compound  symmetry  case  theory  remark  result  experimental value
Mg8Mn3O11  R-3m  at 600 K  r2SCAN+U  -  phononic part of the thermal conductivity 6.0 W/m·K; isotope-pure lattice thermal conductivity (LTC) 6.1 W/m·K; κL at 100 nm grain size 5.3 W/m·K; phonon thermal diffusivity 1.5 mm²/s; heat capacity at constant volume (Cv) 3.96 MJ/(m³ K); Cv-weighted anharmonic phonon linewidth as % of frequency 3.8  -
HfZrO4  I41md  at 300 K  DFT-r2SCAN  -  phononic part of the thermal conductivity 3.0 W/m·K; isotope-pure lattice thermal conductivity (LTC) 3.0 W/m·K; κL at 100 nm grain size 2.9 W/m·K; phonon thermal diffusivity 1.1 mm²/s; heat capacity at constant volume (Cv) 2.81 MJ/(m³ K); Cv-weighted anharmonic phonon linewidth as % of frequency 6.9  -
orthorhombic GdO7SbScY  Imma  at 300 K  DFT-r2SCAN  -  κL along a 2.4 W/m·K; lattice thermal conductivity κl in the b direction 2.5 W/m·K; κ_lat (c axis) 2.0 W/m·K  -
trigonal LaLi2NaP2  P-3m1  at 300 K  DFT-r2SCAN  -  κL along a 3.4 W/m·K; lattice thermal conductivity κl in the b direction 3.4 W/m·K; κ_lat (c axis) 1.8 W/m·K  -
SmPO4  P21/c  at 600 K  DFT-r2SCAN  -  phononic part of the thermal conductivity 2.0 W/m·K; isotope-pure lattice thermal conductivity (LTC) 2.0 W/m·K; κL at 100 nm grain size 1.8 W/m·K; phonon thermal diffusivity 0.66 mm²/s; heat capacity at constant volume (Cv) 3.03 MJ/(m³ K); Cv-weighted anharmonic phonon linewidth as % of frequency 3.7  -
rhombohedral Li2O6TeZr  R3  at 300 K  DFT-r2SCAN  -  κL along a 7.1 W/m·K; lattice thermal conductivity κl in the b direction 7.1 W/m·K; κ_lat (c axis) 7.6 W/m·K  thermal conductivity 4.14 W/(m K) (in the basal plane, 295 K), thermal conductivity 4.86 W/(m K) (along c, 295 K)
hexagonal Am4Br6O  P63mc  at 300 K  r2SCAN+rVV10  -  κL along a 0.51 W/m·K; lattice thermal conductivity κl in the b direction 0.51 W/m·K; κ_lat (c axis) 0.47 W/m·K  -
tetragonal Ba2HfO2S2  I4/mmm  at 300 K  DFT-r2SCAN  -  phononic part of the thermal conductivity 3.1 W/m·K; isotope-pure lattice thermal conductivity (LTC) 3.1 W/m·K; κL at 100 nm grain size 2.5 W/m·K; phonon thermal diffusivity 1.7 mm²/s; heat capacity at constant volume (Cv) 1.78 MJ/(m³ K); Cv-weighted anharmonic phonon linewidth as % of frequency 3.2  -
tetragonal CdCu4S8Sn2Zn  P-42m  at 300 K  DFT-r2SCAN  -  phononic part of the thermal conductivity 6.8 W/m·K; isotope-pure lattice thermal conductivity (LTC) 6.9 W/m·K; κL at 100 nm grain size 2.9 W/m·K; phonon thermal diffusivity 3.7 mm²/s; heat capacity at constant volume (Cv) 1.85 MJ/(m³ K); Cv-weighted anharmonic phonon linewidth as % of frequency 2.0  -
Bi2SnTe4  R-3m  at 300 K  r2SCAN+rVV10  -  phononic part of the thermal conductivity 1.2 W/m·K; isotope-pure lattice thermal conductivity (LTC) 1.2 W/m·K; κL at 100 nm grain size 0.93 W/m·K; phonon thermal diffusivity 0.97 mm²/s; heat capacity at constant volume (Cv) 1.20 MJ/(m³ K); Cv-weighted anharmonic phonon linewidth as % of frequency 3.0  -
monoclinic Ga2I8Mg  C2/m  at 300 K  r2SCAN+rVV10  -  phononic part of the thermal conductivity 0.44 W/m·K; isotope-pure lattice thermal conductivity (LTC) 0.44 W/m·K; κL at 100 nm grain size 0.39 W/m·K; phonon thermal diffusivity 0.43 mm²/s; heat capacity at constant volume (Cv) 1.03 MJ/(m³ K); Cv-weighted anharmonic phonon linewidth as % of frequency 5.4  -
wurtzite magnesium monoxide  P63mc  at 600 K  DFT-r2SCAN  -  κL along a 46 W/m·K; lattice thermal conductivity κl in the b direction 46 W/m·K; κ_lat (c axis) 58 W/m·K  -
Si(SeO3)2  P21/c  at 600 K  DFT-r2SCAN  -  κL along a 8.1 W/m·K; lattice thermal conductivity κl in the b direction 4.1 W/m·K; κ_lat (c axis) 6.4 W/m·K  -
rhombohedral Ba4CaSe5  R-3m  at 300 K  r2SCAN+rVV10  -  κL along a 4.0 W/m·K; lattice thermal conductivity κl in the b direction 4.0 W/m·K; κ_lat (c axis) 3.4 W/m·K  -
monoclinic Cu2HgSSnTe3  Cm  at 300 K  r2SCAN+rVV10  -  phononic part of the thermal conductivity 1.8 W/m·K; isotope-pure lattice thermal conductivity (LTC) 1.8 W/m·K; κL at 100 nm grain size 1.1 W/m·K; phonon thermal diffusivity 1.3 mm²/s; heat capacity at constant volume (Cv) 1.45 MJ/(m³ K); Cv-weighted anharmonic phonon linewidth as % of frequency 2.9  -
trigonal BiHfIrO6  P-31c  at 600 K  DFT-r2SCAN  -  κL along a 1.3 W/m·K; lattice thermal conductivity κl in the b direction 1.3 W/m·K; κ_lat (c axis) 1.4 W/m·K  -
Ca2ScSbO6  P21/c  at 600 K  DFT-r2SCAN  -  phononic part of the thermal conductivity 3.6 W/m·K; isotope-pure lattice thermal conductivity (LTC) 3.6 W/m·K; κL at 100 nm grain size 3.0 W/m·K; phonon thermal diffusivity 1.1 mm²/s; heat capacity at constant volume (Cv) 3.17 MJ/(m³ K); Cv-weighted anharmonic phonon linewidth as % of frequency 4.3  -
MnSn2O6  P42/mnm  at 600 K  r2SCAN+U  -  κL along a 12 W/m·K; lattice thermal conductivity κl in the b direction 12 W/m·K; κ_lat (c axis) 14 W/m·K  -
Nb2AlC MAX phase  P63/mmc  at 600 K  DFT-r2SCAN  metallic, and in good metals electrons carry most of the heat; by r2SCAN, their part is 45 W/(m K) at 300 K; the lattice part leaves out scattering by electrons, so may be too high  κL along a 21 W/m·K; lattice thermal conductivity κl in the b direction 21 W/m·K; κ_lat (c axis) 12 W/m·K  -
3R-moly disulfide  -  at 600 K  r2SCAN+rVV10  -  phononic part of the thermal conductivity 33 W/m·K; isotope-pure lattice thermal conductivity (LTC) 36 W/m·K; κL at 100 nm grain size 19 W/m·K; phonon thermal diffusivity 15 mm²/s; heat capacity at constant volume (Cv) 2.19 MJ/(m³ K); Cv-weighted anharmonic phonon linewidth as % of frequency 0.46  -
triclinic La2O9W2  P-1  at 600 K  DFT-r2SCAN  -  κL along a 1.3 W/m·K; lattice thermal conductivity κl in the b direction 1.1 W/m·K; κ_lat (c axis) 1.3 W/m·K  -
dolomite-type B2BaO6Sn  -  at 600 K  DFT-r2SCAN  -  κL along a 2.6 W/m·K; lattice thermal conductivity κl in the b direction 2.6 W/m·K; κ_lat (c axis) 1.2 W/m·K  -
monoclinic B2Ba2ClO6Yb  P21/m  at 300 K  DFT-r2SCAN  -  κL along a 1.8 W/m·K; lattice thermal conductivity κl in the b direction 1.9 W/m·K; κ_lat (c axis) 1.3 W/m·K  -
perovskite GaLuO3  Pnma  at 300 K  DFT-r2SCAN  -  phononic part of the thermal conductivity 6.3 W/m·K; isotope-pure lattice thermal conductivity (LTC) 6.3 W/m·K; κL at 100 nm grain size 4.1 W/m·K; phonon thermal diffusivity 2.1 mm²/s; heat capacity at constant volume (Cv) 3.04 MJ/(m³ K); Cv-weighted anharmonic phonon linewidth as % of frequency 2.3  -
1T-zirconium(IV) selenide  -  at 600 K  r2SCAN+rVV10  -  phononic part of the thermal conductivity 3.8 W/m·K; isotope-pure lattice thermal conductivity (LTC) 3.9 W/m·K; κL at 100 nm grain size 2.7 W/m·K; phonon thermal diffusivity 2.4 mm²/s; heat capacity at constant volume (Cv) 1.60 MJ/(m³ K); Cv-weighted anharmonic phonon linewidth as % of frequency 4.1  -
rhombohedral F6FeGa  R-3  at 600 K  r2SCAN+U  -  phononic part of the thermal conductivity 4.2 W/m·K; isotope-pure lattice thermal conductivity (LTC) 4.2 W/m·K; κL at 100 nm grain size 3.7 W/m·K; phonon thermal diffusivity 1.3 mm²/s; heat capacity at constant volume (Cv) 3.25 MJ/(m³ K); Cv-weighted anharmonic phonon linewidth as % of frequency 5.2  -
double perovskite CrO6OsSr2  R-3  at 300 K  r2SCAN+U  -  κL along a 3.6 W/m·K; lattice thermal conductivity κl in the b direction 3.6 W/m·K; κ_lat (c axis) 3.9 W/m·K  -
triclinic F4NiSn  P-1  at 300 K  r2SCAN+U  -  κL along a 1.5 W/m·K; lattice thermal conductivity κl in the b direction 1.5 W/m·K; κ_lat (c axis) 1.3 W/m·K  -
rhombohedral AlO6Sc3  R-3  at 300 K  DFT-r2SCAN  -  phononic part of the thermal conductivity 18 W/m·K; isotope-pure lattice thermal conductivity (LTC) 18 W/m·K; κL at 100 nm grain size 10 W/m·K; phonon thermal diffusivity 6.4 mm²/s; heat capacity at constant volume (Cv) 2.74 MJ/(m³ K); Cv-weighted anharmonic phonon linewidth as % of frequency 1.1  -
Gd2S3-type yttrium sesquioxide  -  at 300 K  DFT-r2SCAN  -  phononic part of the thermal conductivity 3.5 W/m·K; isotope-pure lattice thermal conductivity (LTC) 3.5 W/m·K; κL at 100 nm grain size 3.0 W/m·K; phonon thermal diffusivity 1.3 mm²/s; heat capacity at constant volume (Cv) 2.64 MJ/(m³ K); Cv-weighted anharmonic phonon linewidth as % of frequency 3.5  Y2O3 (Ia-3): thermal conductivity 12.8 W/(m K) (295 K)
triclinic B6Ba7CrO18  P-1  at 300 K  r2SCAN+U  -  phononic part of the thermal conductivity 1.1 W/m·K; isotope-pure lattice thermal conductivity (LTC) 1.2 W/m·K; κL at 100 nm grain size 1.0 W/m·K; phonon thermal diffusivity 0.58 mm²/s; heat capacity at constant volume (Cv) 1.98 MJ/(m³ K); Cv-weighted anharmonic phonon linewidth as % of frequency 3.4  -
trigonal BaNiO6Te  P312  at 600 K  r2SCAN+U  -  κL along a 5.2 W/m·K; lattice thermal conductivity κl in the b direction 5.2 W/m·K; κ_lat (c axis) 2.5 W/m·K  -